Simulation summary

When orthorhombic YFeB14 (space group Imma, no. 74) is calculated with r2SCAN meta-GGA, the second-order elastic constant C44 is 194 GPa, the second-order elastic constant C55 is 218 GPa and the second-order elastic constant C66 is 176 GPa.
In the lab, TiO2 (P42/mnm) shows a bulk modulus of 213 GPa (Hill average of measured elastic constants). We ran r2SCAN meta-GGA on rutile TiO2 (space group P42/mnm) and found that its compression modulus is 235 GPa.
We ran r2SCAN meta-GGA on Zr5Al3C2 (space group P63/mmc) and found that its crystallographic density D_x is 5.14 g/cm^3, its E_compound − E_competing phases is 121 meV atom⁻¹, its cohesive energy E_c is 6.07 eV per atom and its electronic DOS g(E_F) is 0.54 per eV per atom.
When NdScO3(100) (Pnma) covered by MnAl(001) (P4/mmm) is calculated with r2SCAN+rVV10 (remark: this method failed a lab check: work of separation), the W_sep is 1.69 J/m2.
When p-type carriers in tetragonal La2Hf2O5S2 (space group I4/mmm, no. 139) is calculated with HSE06 + SOC, the Seebeck coefficient (1e+18 cm⁻³ doping, 300 K) is 495 uV/K, the Seebeck coefficient (1e+19 cm⁻³ doping, 300 K) is 299 uV/K, the Seebeck coefficient (1e+20 cm⁻³ doping, 300 K) is 125 uV/K and the Seebeck coefficient (1e+21 cm⁻³ doping, 300 K) is 34 uV/K.
We ran r2SCAN+rVV10 on rhombohedral Sn3Ge2Te6 (space group R-3m, no. 166) and found that its real relative permittivity (n² − k²) at 633 nm is 19 and its Im(ε) at 633 nm is 44.
When orthorhombic SrGe2O5 (space group Cmce, no. 64) (300 K) is calculated with r2SCAN meta-GGA, the phonon frequency at which cumulative κ_lat reaches 50% of the total is 85 cm-1 and the phonon frequency at which cumulative κ_lat reaches 90% of the total is 369 cm-1.
We ran r2SCAN meta-GGA on tetragonal Cu2CdGe3S8 (space group P-4, no. 81) and found that its crystallographic density D_x is 3.99 g/cm^3, its E_compound − E_competing phases is 33 meV atom⁻¹ and its cohesive energy E_c is 3.57 eV per atom.
We ran r2SCAN+rVV10 on orthorhombic NaRhBi (space group Pnma, no. 62) and found that its compression modulus is 69 GPa.
When hexagonal Ti3Ni2Zn3 (space group P-62m, no. 189) is calculated with r2SCAN meta-GGA, the computed bandgap is 0.0 eV.
We ran r2SCAN + SOC on tetragonal BaZnAsF (space group P4/nmm, no. 129) (remark: The undoped crystal's own electrons and holes change the coefficient by 10 μV/K or more up to 10¹⁸ per cm³ at 600 K and up to 10¹⁹ at 900 K, and the second set's often at heavier doping and lower temperature too. Those values, of which some even have their sign reversed, hang on the gap, and on giving electrons and holes the same relaxation time. r2SCAN usually makes a gap too narrow. HSE06 gives these bands a gap of 0.91 eV) and found that its thermopower S (undoped, a direction, 300 K) is -370 uV/K, its thermopower S (undoped, a direction, 600 K) is -215 uV/K, its thermopower S (undoped, a direction, 900 K) is -145 uV/K, its Seebeck coefficient S_c of the undoped material at room temperature is -922 uV/K, its Seebeck coefficient S_c of the undoped material at 600 K is -482 uV/K and its Seebeck coefficient S_c of the undoped material at 900 K is -324 uV/K.
We ran MACE-MPA-0 (machine-learned potential) on trigonal TaSi2C3 (space group P3m1, no. 156) (ε = +2% along [0001], all other strain components zero) and found that its softest optical mode frequency at q = 0 (negative if unstable) is 111.9 cm-1.
We ran r2SCAN+rVV10 with HSE06 band edges on an Al substitutional on Si (AlSi) in monoclinic SiSeS (space group C2/m, no. 12) (remark: further charges may be stable) and found that its (0/−1) acceptor level above the valence band is 1.04 eV and its (0/−1) acceptor level below the conduction band is 2.10 eV.
When R-3c ScBO3(10-11) on P42/mnm TiO2(101), fit 2 is calculated with r2SCAN+rVV10, the W_sep is 1.23 J/m2, the shortest interfacial contact distance is 1.87 angstrom and the interface dipole Δ is 0.0299 eV.
We ran HSE06 hybrid DFT on Cl on N's site in amorphous Si2N2O (remark: this method failed its lab check in oxides; a learned potential made the glass) and found that its standard deviation of the (0/-1) charge transition level above the VBM across sites is 0.33 eV and its standard deviation of the (+2/0) charge transition level above the VBM across sites is 0.23 eV.
When rhombohedral CoGeTe3 (space group R-3, no. 148) (300 K) is calculated with r2SCAN+rVV10, the κ_L along a is 15 W/m·K, the κ_L along b is 15 W/m·K and the κ_L,c is 1.6 W/m·K.